Calculated properties

Within r2SCAN, tetragonal lutetium uranium oxide LuUO₄ in #140 is found to have a D_calc of 10.54 g/cm^3, an energy above the lowest-energy combination of other phases of -49 meV/atom and a crystal binding energy relative to isolated atoms of 7.30 eV/atom.
Within r2SCAN, SrCdBiSb in Pnma is found to have a heat of formation of -0.66 eV/atom.
Within PBE, Nb (at 5 GPa) is found to have a density of states within about 0.2 eV of the Fermi energy of 1.431 states/eV per atom, a Fermi velocity averaged over the Fermi surface of 5.895 10⁵ m/s, a free-carrier plasma energy averaged over all directions of 9.654 eV and a ρ × λ (directional average) of 3.753 10⁻¹⁶ Ω m². When Nb (Im-3m) at ambient pressure is measured, the plasma energy is 7.91 eV (from infrared Drude fit, optical) and the product of resistivity and mean free path is 3.72 10⁻¹⁶ Ω m² (the material constant of Mayadas et al.).
Within r2SCAN+U+rVV10, rhombohedral tungsten chloride WCl₃ in #167 is found to have a D_calc of 5.41 g/cm^3 and an energy above the lowest-energy combination of other phases of 68 meV/atom.
Within r2SCAN, tetragonal sodium bismuth titanium oxide NaBiTi₂O₆ in #107 is found to have a heat of formation of -2.64 eV/atom.
Within PBEsol+DMFT at 600 K with a fixed double counting, paramagnetic, Mn4Al5Si3 in P4mm (double counting: fixed, kelvin: 600) is found to have a DMFT gap in the paramagnetic phase of 0.0 eV, a DMFT mass enhancement of 1.5, a Sommerfeld coefficient γ per formula unit from DMFT of 32.4 mJ/(mol K²), a maximum persistent local moment μ_loc (one Cartesian component, paramagnetic DMFT) of 0.5 Bohr magnetons and a max. local √⟨m_z²⟩ (DMFT) of 1.85 Bohr magnetons.
Within r2SCAN+rVV10, monoclinic Tl₂HSBr in #11 is found to have a D_calc of 6.70 g/cm^3, an energy above the lowest-energy combination of other phases of 14 meV/atom and a crystal binding energy relative to isolated atoms of 2.87 eV/atom.
monoclinic Zn₂As₂O₇ in #12 (+2% uniaxial strain along [010]) was studied in r2SCAN, where its hole conductivity effective mass (directional harmonic mean) equals 1.645 m0, its strain energy per atom equals 1.449 meV/atom and its axial stress under uniaxial loading (tensile positive) equals 1.960 GPa.
Within PET-OMat-S (machine-learned potential), rhombohedral Ca₂PBr in #166 is found to have a lowest q = 0 optical phonon frequency ν_opt (minus sign if imaginary) of 65.44 cm⁻¹, a directionally averaged lattice thermal conductivity κ_L at 300 K of 2.126 W m⁻¹ K⁻¹, a κ_ph(300 K) perpendicular to the c axis of 2.538 W m⁻¹ K⁻¹, a c-axis κ_lat at 300 K of 1.302 W m⁻¹ K⁻¹ and an average κ_L at 300 K (isotopically pure) of 2.140 W m⁻¹ K⁻¹.
rhombohedral potassium barium sulfide K₄BaS₃ in #166 was studied in r2SCAN, where its heat of formation equals -1.51 eV/atom.
monoclinic Hf₂Br₆Cl in #5 (gap: HSE06, wavelength: 589, thickness: 500) was studied in r2SCAN+rVV10 with independent particles and HSE06's gap, at long wavelengths, where its zero-frequency IPA refractive index n(0) equals 2.23 and its long-wavelength birefringence in the independent-particle approximation equals 0.631.
Within r2SCAN+rVV10, cubic magnesium nickel oxide Mg₃NiO₄ in #221 is found to have a net spin moment of 0.00 μ_B/atom.
Within r2SCAN, the (112̄0) surface of trigonal manganese zinc sulfide MnZnS₂ in #156 (5.8 Å film) (remark: not the ground state) is found to have a VBM depth below vacuum of 5.42 eV.
cubic thallium hafnium chloride Tl₂HfCl₆ in #225 was studied in HSEsol, where its calculated direct band gap equals 5.16 eV, its calculated band-gap energy (incl. SOC) equals 4.86 eV, its D_calc equals 5.41 g/cm^3 and its energy above the lowest-energy combination of other phases equals 6 meV/atom. When it is measured, the density is 5.25 g/cm³.
rutile RuO₂ (+1% uniaxial strain along [110], other dimensions held) was studied in PBEsol, where its mean nearest-neighbour distance equals 1.942 Å, its shortest bond length from O to its first coordination sphere equals 1.933 Å and its longest O bond length in the first coordination shell equals 1.982 Å.
Within r2SCAN, Ru2Ti3 in I4/mmm (on the lattice of Ru2Al3) is found to have a density of states within about 0.2 eV of the Fermi energy of 0.438 states/eV per atom.